First-principles data

Compound, Symmetry, System, Theory, Remark, Result, measured
"Mn3O4 (manganese(II,III) oxide)", "I4_1/amd, no. 141", -, "PBEsol+DMFT at 600 K with no U on the anions, paramagnetic, at long wavelengths", -, long-wavelength refractive index from DMFT 2.17, refractive index = 2.45 (hausmannite)
CsCl2, I4/mmm, -, DFT (PBEsol), -, "min. optical phonon freq. at Γ (imag. as negative) 20.14 cm-1; relative permittivity εr (electronic contribution, averaged over directions) 3.211; directionally averaged long-wavelength refractive index 1.792; ne − no 0.674", -
Ag9SnZn2, "P4/mmm, no. 123", 119Sn Mössbauer spectrum, DFT (r2SCAN), -, "δIS (Sn, rel. to CaSnO3 or SnO2) 2.05 mm/s; ΔEQ(Sn) -0.10 mm/s; main component Vzz of the EFG tensor at Sn 1.19 ×10²¹ V/m²; asymmetry parameter of the electric field gradient at Sn 0.00", -
Zr2RhGa2, P4/mbm, -, DFT (r2SCAN), -, product of resistivity and electron mean free path along the least favourable axis 22.8 ×10⁻¹⁶ Ω m², -
Cl6CsMgY, "P312, no. 149", -, hybrid DFT (HSE06), -, calculated smallest valence-to-conduction band separation at the same k-point 6.72 eV; calculated band gap including spin-orbit coupling 6.67 eV, -
AlGe5, "Cmmm, no. 65", -, DFT (r2SCAN), -, density 4.91 g/cm3; formation energy ΔEcp relative to the most competing phases 19 meV atom⁻¹; cohesive energy 3.81 eV/atom; density of states at the Fermi energy 0.07 per eV per atom, -
Ca2CuO3 (dicalcium cuprate), "Immm, no. 71", -, B3LYP, -, calculated bandgap energy 3.32 eV, band gap = 1.7 eV (electron spectroscopy)
InSiTe3, P-31m, holes, r2SCAN + spin-orbit coupling, "The undoped crystal's own electrons and holes change the coefficient by 10 μV/K or more up to 10¹⁸ per cm³ at 600 K and up to 10¹⁹ at 900 K, and the second set's often at heavier doping and lower temperature too. Those values, of which some even have their sign reversed, hang on the gap, and on giving electrons and holes the same relaxation time. r2SCAN usually makes a gap too narrow. HSE06 gives these bands a gap of 0.81 eV", thermoelectric power (TEP) at 900 K with doping of 1e+18 per cubic centimetre -73 μV K⁻¹; thermoelectric power (TEP) at 900 K with doping of 1e+19 per cubic centimetre 306 μV K⁻¹; thermoelectric power (TEP) at 900 K with doping of 1e+20 per cubic centimetre 300 μV K⁻¹; thermoelectric power (TEP) at 900 K with doping of 1e+21 per cubic centimetre 144 μV K⁻¹, -
La2PuSe4Th, "P2/m, no. 10", -, r2SCAN+rVV10, -, Fermi-level DOS including spin-orbit effects 0.66 per eV per atom, -
AlO6Y3, "R-3, no. 148", -, DFT (r2SCAN), -, highest polar longitudinal optical phonon frequency 678 cm-1, -
CsGaS4Th, "P2_1/m, no. 11", -, r2SCAN+rVV10 shifted to the HSE06 gap, -, refractive index at 589 nm nearly normal to the ab plane 2.31; refractive index at 589 nm for light polarized along b 2.40; index of refraction at 589 nm along a principal axis tilted 7° from a 2.44, -
Ca2O10Si2TiZr, "P-1, no. 2", V_Si defect, r2SCAN with HSE06 band edges, further charges may be stable, (0/3−) CTL above the VBM 2.21 eV; (0/3−) CTL below the CBM 2.80 eV; (3−/4−) CTL above the VBM 2.54 eV; (3−/4−) CTL below the CBM 2.47 eV, -
AgCuSSeSr2Te4Y2, "Amm2, no. 38", 1 + 1 superlattice, MACE-MPA-0 (machine-learned potential), -, B0 39 GPa, -
Cs2HgPbS4, "C2, no. 5", -, DFT (r2SCAN), -, "min. optical phonon freq. at Γ (imag. as negative) 32.88 cm-1; relative permittivity εr (electronic contribution, averaged over directions) 5.161; directionally averaged long-wavelength refractive index 2.272", -
C20H12FeN8Pt, P-1, 57Fe Mössbauer spectrum, r2SCAN+rVV10, -, iron isomer shift referenced to α-Fe foil 0.24 mm/s; ΔEQ(Fe) -0.39 mm/s; main component Vzz of the EFG tensor at Fe -2.31 ×10²¹ V/m²; asymmetry parameter of the electric field gradient at Fe 0.23, -
AuCoNb, "Cmcm, no. 63", -, DFT (r2SCAN), -, ωp 2.48 eV; rms band velocity at the Fermi level 2.53 ×10⁵ m/s; ρ0 × λ 22.9 ×10⁻¹⁶ Ω m²; lowest free-carrier plasma energy 1.93 eV; Drude plasma energy (maximum over directions) 2.85 eV; ρ0λ along the best axis 18.4 ×10⁻¹⁶ Ω m², -
Ca2O8W3, "Cm, no. 8", -, r2SCAN+U, -, Ca-projected mean phonon frequency 232 cm-1; W-projected mean phonon frequency 200 cm-1; O-projected mean phonon frequency 470 cm-1, -
YPt4Ga, Cmcm, -, DFT (r2SCAN), -, ΔEf -0.90 eV/atom, -
Hf2Co2Ir, P4/mbm, -, DFT (r2SCAN), -, maximum sphere-projected spin moment 0.93 μ_B; mean spin-splitting energy over the uppermost 1 eV of the occupied bands 0.057 eV; average spin splitting in the lowest 1 eV of unoccupied states 0.066 eV; maximal spin polarization P of the charge current 10 %; total energy of the lowest non-AM ordering minus that of the lowest AM ordering 2.0 meV per magnetic atom, -
Ca6O17P4Sr, "R-3m, no. 166", -, DFT (r2SCAN), has imaginary modes, "frequency of the most unstable phonon mode -74 cm-1; maximum phonon frequency 1147 cm-1; ωLO,max at Γ 1147 cm-1", -
amorphous Fe65Nb20Si15, -, -, DFT (r2SCAN), a learned potential made the glass; some cells are partly ordered, specific heat capacity in the harmonic approximation at 100 K 0.222 J g⁻¹ K⁻¹; specific heat capacity in the harmonic approximation at 150 K 0.303 J g⁻¹ K⁻¹; specific heat capacity in the harmonic approximation at 200 K 0.346 J g⁻¹ K⁻¹; specific heat capacity in the harmonic approximation at 250 K 0.370 J g⁻¹ K⁻¹; specific heat capacity in the harmonic approximation at 300 K 0.384 J g⁻¹ K⁻¹; specific heat capacity in the harmonic approximation at 400 K 0.400 J g⁻¹ K⁻¹, -
MnO24P6Sb2V3, "P1, no. 1", -, r2SCAN+U, -, me* at 10° from b 36 m0, -
K2Ni3S4, "Fmmm, no. 69", -, DFT (r2SCAN), -, average volume per atom 20.9 Å³ per atom, K2Ni3S4 (Fddd): volume = 20.80 Å³/atom (diffraction)
MoMnRh14, P4/mmm, -, DFT (r2SCAN), -, average volume per atom 13.8 Å³ per atom, -